First-principles data

[r2SCAN meta-GGA] Co₂N (cobalt nitride) [Pnnm]: energy above the hull (EAH) = 197 meV per atom, cohesive energy Ec = 4.56 eV/atom, DOS at EF = 0.30 per eV per atom, Sommerfeld parameter γ from the bare DOS at EF = 2.10 mJ/(mol K²), calculated density = 7.97 g/cm^3 [observed: density 7.66 g/cm³ (X-ray density)]
[r2SCAN meta-GGA] HfRhCuZn [I-4m2]: energy above the hull (EAH) = 102 meV per atom, cohesive energy Ec = 4.76 eV/atom, DOS at EF = 0.25 per eV per atom, Sommerfeld parameter γ from the bare DOS at EF = 2.36 mJ/(mol K²), calculated density = 11.49 g/cm^3, formation energy per atom including spin-orbit coupling = -0.467 eV/atom
[r2SCAN meta-GGA] BaPtP (barium platinum phosphide) [P2₁3]: electron–phonon coupling constant λ = 0.32, proportion of the total e-ph coupling strength λ carried by the three lowest-lying branches = 9 %, SC transition temperature (Tc) = 0.00 K, superconducting critical temperature Tc (anisotropic calculation) = 0.00 K, renormalized Sommerfeld coefficient γ0(1 + λep) = 2.6 mJ/(K² mol of formula units), total density of states at EF (spin up + spin down) = 0.28 per eV per atom [observed: Sommerfeld coefficient 2.7 mJ/(mol K²) (from 2.0 to 3.2 K, from the heat capacity, on a polycrystal)]
[r2SCAN meta-GGA] Sr-Ir-Sn compound Sr₃Ir₄Sn₁₃ [Pm3̄n]: energy above the hull (EAH) = 0.0 meV per atom, cohesive energy Ec = 4.27 eV/atom, DOS at EF = 0.50 per eV per atom, Sommerfeld parameter γ from the bare DOS at EF = 23.4 mJ/(mol K²), calculated density = 8.89 g/cm^3, formation energy per atom including spin-orbit coupling = -0.447 eV/atom
[r²SCAN+rVV10] C₄H₄ON₂S [P1̄]: heat capacity at constant volume (50 K) = 29 J/(mol K), heat capacity at constant volume (100 K) = 54 J/(mol K), heat capacity at constant volume (200 K) = 88 J/(mol K), heat capacity at constant volume (298 K) = 120 J/(mol K), heat capacity at constant volume (600 K) = 193 J/(mol K), heat capacity at constant volume (1000 K) = 239 J/(mol K)
[r2SCAN meta-GGA] AlB2-type B₂Zr: mean linear thermal expansivity at 300 K = 4.844 ×10⁻⁶ K⁻¹, macroscopic Grüneisen parameter at 300 K = 1.362, molar heat capacity at constant pressure and 300 K = 48.51 J/(mol K), 298.15 K entropy = 35.46 J/(mol K) [observed: linear thermal expansion coefficient 5.9 10⁻⁶/K (300 to 1300 K), heat capacity 48.37 J/(mol K) (AlB2 type, 298 K), standard entropy 35.9 J/(mol K) (298 K)]
[DFT (PBEsol)] Hf2N [R-3m]: frequency of the lowest Γ-point optical mode (negative values denote imaginary frequencies) = 121.2 cm^-1, mean linear thermal expansivity at 300 K = 5.899 ×10⁻⁶ K⁻¹, macroscopic Grüneisen parameter at 300 K = 1.351, molar heat capacity at constant pressure and 300 K = 65.37 J/(mol K), 298.15 K entropy = 84.87 J/(mol K)
[r²SCAN, harmonic] AsS₄Y₅ [I4/m], element: Y: band-edge frequency ratio f_upper/f_lower of the first phononic bandgap calculated with r2SCAN (1 if no gap exists) = 1.19, zero-point energy (r2SCAN) = 34.5 meV per atom, r2SCAN vibrational entropy at 298 K = 312 J/(mol K), yttrium phonon band centre ωav (r2SCAN) = 131 cm^-1, r²SCAN average force constant of yttrium = 105 N/m, single-axis r.m.s. atomic displacement √⟨u²⟩ of Y at T = 0 K (r2SCAN meta-GGA) = 0.0404 angstrom